Computed values

Cu3AgCl4 in I-42m, #121, (001) in-plane biaxial strain of -1.6% by HSE => calculated lowest direct bandgap 2.173 eV, ΔE vs. the undeformed cell 0.887 meV per atom, mean biaxial stress (tension positive) -0.411 GPa
half-Heusler lithium zinc phosphide, under 9 GPa by ωB97X => calculated lowest direct bandgap 7.894 eV
Pb2Zn2STe3 in Pm by GGA-PBEsol => calculated lowest direct bandgap 0.344 eV
cubic cesium zirconium iodide by HSE => calculated lowest direct bandgap 2.807 eV
C6H7N3OS in P21/c, at 4 GPa by HSE06+D3 => calculated lowest direct bandgap 3.133 eV
lithium nitrate (LiNO3) in R-3c, #167 by HSE => calculated lowest direct bandgap 5.670 eV
CdZn2S3 in Cc, #9, under 2 GPa by HSE => calculated lowest direct bandgap 2.876 eV
Ca4LaB3O10 in Cm, #8, under 10 GPa by GGA-PBEsol => calculated lowest direct bandgap 4.721 eV
strontium nitride hydride (Sr2NH) in P-3m1, #164 by GLLB-SC => calculated lowest direct bandgap 4.140 eV
HgZn2SeTe2 in Imm2, #44 by HISS => calculated lowest direct bandgap 1.448 eV, hole effective mass m_h* harmonically averaged over directions 0.223 m_e, Voigt–Reuss–Hill shear modulus 23.55 GPa, isotropic Young's modulus in the Voigt–Reuss–Hill (VRH) scheme 61.61 GPa, ν_H 0.308, isotropic aggregate V_P 3.620 km/s
BaTaNO2 in P4mm, #99 by DD-r2SCANH => calculated lowest direct bandgap 3.176 eV
ordered Cs0.5Rb0.5CaAs0.5Sb0.5 in P4mm, #99 by LDA => calculated lowest direct bandgap 1.355 eV
ceria (CeO2) by WC => calculated lowest direct bandgap 1.979 eV [measured: smallest direct gap 3.27 eV (cubic fluorite, powder, UV-vis absorption)]
monoclinic Y2O3 in C2/m, +0.75% uniaxial strain along [100] by HSE => calculated lowest direct bandgap 5.834 eV, ΔE vs. the undeformed cell 0.328 meV per atom, uniaxial stress σ (positive in tension) 1.029 GPa [measured: unstrained Y2O3 (Ia-3): band gap 5.6 eV (approximate)]
KTlS3 in Cmc2_1, #36, applied [001]–[010] shear of +3.38% by GW (G0W0@HSE06) => calculated lowest direct bandgap 2.317 eV
Be2ZnSe3 (010) surface in Cc, #9, 16.9 Å thick by GGA-PBEsol => calculated lowest direct bandgap 2.680 eV
HgBe4S5 in I-4m2, -2% uniaxial strain along [110] by GGA-PBEsol => calculated lowest direct bandgap 2.029 eV
CsNa2Sc3Se6 in Cm, #8 by HISS+SOC => calculated lowest direct bandgap 3.068 eV
C14H4Te12 in P-1, #2, under 1.5 GPa by HSEsol => calculated lowest direct bandgap 0.851 eV
MgTiN2 in R-3m by rSCAN => calculated lowest direct bandgap 1.711 eV
CsInCl2 in R-3m, #166, constrained to the CsInBr2 lattice by HSE => calculated lowest direct bandgap 4.197 eV
La3CoInS7 in P6_3, #173, non-spin-polarized by HSE (remark: doubtful: the gap is so narrow that the bands may be crossed or inverted) => calculated lowest direct bandgap 0.387 eV
HgSc4As4Se in R3m, #160, -3% strain applied along the [11-20] axis by revPBE0+SOC => calculated lowest direct bandgap 2.681 eV
Cs2Li4UO6 in P-3m1, #164 by PBEsol+U+D3(BJ) => calculated lowest direct bandgap 3.381 eV
Ba4Zr3S10 in I4/mmm, #139, +1.5% strain applied along the [110] axis by GGA-PBEsol => calculated lowest direct bandgap 0.574 eV
Sb2SeTe2 in P2_1/m, #11 by HSE12s => calculated lowest direct bandgap 0.568 eV [measured: Sb2SeTe2 (alloy, R-3m): band gap 0.38 eV (4.2 K, infrared transmission)]
CaBeSe2 in Cm by GGA-PBEsol => calculated lowest direct bandgap 1.760 eV
CdIn2GeP4 in I-42m, on the lattice of CdIn2GeAs4 by r²SCAN => calculated lowest direct bandgap 0.454 eV
C2Br4S2 in P2_1/c, #14, constrained to the C2Cl4S2 lattice by HSE06+D3(BJ) => calculated lowest direct bandgap 3.709 eV
BeCdZnTe2Se in C2, #5 by GGA-PBEsol => calculated lowest direct bandgap 1.224 eV
Zn6TiO8 in Fm-3m, -0.75% uniaxial strain along [111] by r²SCAN => calculated lowest direct bandgap 2.136 eV
Ba2HfOS3 in Immm, #71 by evGW0@r2SCAN => calculated lowest direct bandgap 3.208 eV